Simulation summary

Al2Mg2Te2Se3 (P-3m1, trigonal) by a thermal average over PBEsol's bands (fitted to HSE06's, with spin-orbit coupling) => hole transport effective mass m*_σ from HSE06 bands 0.997 m_e
SnZn2Ag8 (C2/m, monoclinic) by r2SCAN => silver 4d density of states at the Fermi energy per eV per silver atom 0.037, zinc 3d density of states at the Fermi energy per eV per zinc atom 0.003, tin 5s density of states at the Fermi energy per eV per tin atom 0.074, tin 5p density of states at the Fermi energy per eV per tin atom 0.60
KOH (potassium hydroxide) (P21/c, monoclinic) by B3LYP => theoretical minimum direct band gap 5.63 eV
SrRhNiBiSb (P4/nmm), +2.25% shear strain between [100] and [001] by PBEsol+DMFT => maximum long-time d-shell magnetic moment in the paramagnetic phase 0.121 μ_B, maximum equal-time d-shell moment 1.132 μ_B, ratio of the quasiparticle effective mass to the band mass 1.174
CsSb2S4 (P-1, triclinic) by r2SCAN+rVV10 => modulus of elasticity in shear 12.6 GPa, E-modulus 31.8 GPa, Poisson's ratio 0.26, crystallographic density D_x 4.25 g/cm3, bulk modulus (K) 19.4 GPa, A_U 2.3
spinel magnesium indium selenide by HSE06 => theoretical E_g 1.84 eV
MgAg2GeO4 (Pc, monoclinic), nonmagnetic calculation by r2SCAN => theoretical E_g 1.00 eV
Ti2MnAg (P4/mmm) by r2SCAN => worst-axis ρ_0λ 15.5 ×10⁻¹⁶ Ω m²
SrVRh2 (P4/mmm) by r2SCAN + spin-orbit coupling => spin contribution to the magnetization 0.12 T
TaPt2 on GaN(0001) by r2SCAN with HSE06 band edges (remark: this method failed its lab check) => electron Schottky barrier 0.84 eV, hole Schottky barrier 2.32 eV
ordered AgIn0.5Al0.5Se2 (I-4, tetragonal) by full matrix elements in PBEsol, on HSE06's bands => mobility of electrons from a full-matrix-element calculation 830 cm²/Vs
BiInAg6 (P-6m2, hexagonal) by r2SCAN => principal EFG component V_zz at the In site -0.52 ×10²¹ V/m², electric field gradient asymmetry η at the indium nucleus 0.00, magnitude of the In quadrupole coupling constant 9.66 MHz, highest nuclear quadrupole resonance frequency of indium 1.61 MHz, principal EFG component V_zz at the Bi site -15.1 ×10²¹ V/m², electric field gradient asymmetry η at the bismuth nucleus 0.00
CdCu2GeSeS3 (Cm, monoclinic), In substitutional on Cd, at the chemical potential limit most favorable to the defect by r2SCAN with HSE06 band edges => formation energy ΔE_f with the Fermi level at the center of the bandgap 0.38 eV
pseudowollastonite-type SrGeO3 (C2/c), (110) surface by r2SCAN => surface energy σ 0.77 J/m2
GdIr2Si2 (P4/nmm) by PBEsol => current-weighted electron mean free path at 300 K 3.7 nm, abs((j_↑ − j_↓)/(j_↑ + j_↓)) 0.0 %
ThSiS (I4/mmm, tetragonal), conduction electrons by HSE06 + spin-orbit coupling => thermoelectric power (TEP) at 600 K with doping of 1e+18 per cubic centimetre 70 μV/K, thermoelectric power (TEP) at 600 K with doping of 1e+19 per cubic centimetre 70 μV/K, thermoelectric power (TEP) at 600 K with doping of 1e+20 per cubic centimetre 67 μV/K, thermoelectric power (TEP) at 600 K with doping of 1e+21 per cubic centimetre -63 μV/K
ordered Mo2In0.5Al0.5C (P-6m2, hexagonal) by r2SCAN => ratio of absorption cross-section to particle volume for a small sphere suspended in water at wavelengths of 400 to 700 nm 13 μm²/μm³, ratio of absorption cross-section to particle volume for a small sphere suspended in water at wavelengths of 700 to 1350 nm 4.2 μm²/μm³
Y3PO3 (C2/m, monoclinic) by r2SCAN => bulk modulus 109 GPa
SO3 (sulfur trioxide) (P21/c, monoclinic), conduction electrons by r2SCAN + spin-orbit coupling => thermoelectric power (TEP) at 300 K with doping of 1e+18 per cubic centimetre -466 μV/K, thermoelectric power (TEP) at 300 K with doping of 1e+19 per cubic centimetre -271 μV/K, thermoelectric power (TEP) at 300 K with doping of 1e+20 per cubic centimetre -104 μV/K
Ti8CN2 (C2/m) by r2SCAN => principal EFG component V_zz at the C site 0.33 ×10²¹ V/m², electric field gradient asymmetry η at the carbon nucleus 0.24, principal EFG component V_zz at the N site 2.67 ×10²¹ V/m², electric field gradient asymmetry η at the nitrogen nucleus 0.12, magnitude of the N quadrupole coupling constant 1.32 MHz, highest nuclear quadrupole resonance frequency of nitrogen 1.03 MHz
scheelite-type LuVO4 (I41/a), holes by HSE06 + spin-orbit coupling => thermoelectric power (TEP) at 300 K with doping of 1e+18 per cubic centimetre 726 μV/K, thermoelectric power (TEP) at 300 K with doping of 1e+19 per cubic centimetre 528 μV/K, thermoelectric power (TEP) at 300 K with doping of 1e+20 per cubic centimetre 332 μV/K, thermoelectric power (TEP) at 300 K with doping of 1e+21 per cubic centimetre 158 μV/K
Cr5AgS8 (P21/m, monoclinic) by r2SCAN (remark: the magnetic order is undecided) => largest site-resolved magnetic moment 2.68 μ_B, net magnetization 0.00 T, energy gain of the FM state over the most stable alternative spin configuration -19 meV per magnetic atom
CeB6 (Pm-3m) by vdW-DF3-opt2 => elastic stiffness coefficient c33 492 GPa, elastic stiffness coefficient c44 78.3 GPa, elastic stiffness coefficient c66 78.3 GPa; vs experiment: C44 = 81 GPa (experiment of Lüthi et al. 1984)
P63/mmc CrSb(0001) on Im-3m Nb(111), fit 3 by r2SCAN+rVV10 => work of separation W_sep 3.65 J/m2, minimum distance across the interface d_min 2.55 angstrom, ΔΦ (CrSb relative to Nb) -0.328 eV
SnAl2Te (I-42d, tetragonal), temperature: 600 K by r2SCAN+rVV10 => force from third-order IFCs as % of that from second-order IFCs at classical thermal displacements 26, Γ_4ph as a percentage of Γ_total for heat-carrying phonons 25, wave-like tunneling share of κ_L in percent 2
InMgTlCl6 (P312, trigonal) by PET-MAD-S 1.6 (machine-learned potential) => lowest optical phonon frequency at Γ (imaginary shown as negative) 39.04 cm^-1
PtY2Si (P21/m, monoclinic) by r2SCAN => perceptual lightness L* 77, a* 0.00, b* value 10, CIELAB chroma 10
Fe63.8P15V11.2C10 glass by r2SCAN (remark: a learned potential made the glass) => mass density ρ_m 6.80 g/cm3
B20 chromium monosilicide by AM05 => formation energy per atom -0.41 eV atom⁻¹; vs experiment: formation enthalpy = -15 kcal/mol (298 K)
Re0.75Ti0.25 (P63/mmc, hexagonal), random substitutional alloy by r2SCAN (remark: The cell didn't keep the structure that is given, since the atoms of one kind of site moved 0.42 Å together, its atoms lie 0.39 Å (rms) from their sites and it was strained by 11%, so its values are those of a distorted form) => average volume per atom 14.9 Å³/atom
CrPSeS3 (C2/m, monoclinic), temperature: 300 K by r2SCAN+rVV10 => force from third-order IFCs as % of that from second-order IFCs at classical thermal displacements 16, Γ_4ph as a percentage of Γ_total for heat-carrying phonons 6, wave-like tunneling share of κ_L in percent 1
SnPd4Y3 (Pm, monoclinic), Mössbauer signal from 119Sn nuclei by r2SCAN => δ_IS (Sn, rel. to CaSnO3 or SnO2) 1.58 mm/s, quadrupole splitting ΔE_Q of Sn 0.20 mm/s, principal EFG component V_zz at the Sn site -2.22 ×10²¹ V/m², electric field gradient asymmetry η at the tin nucleus 0.83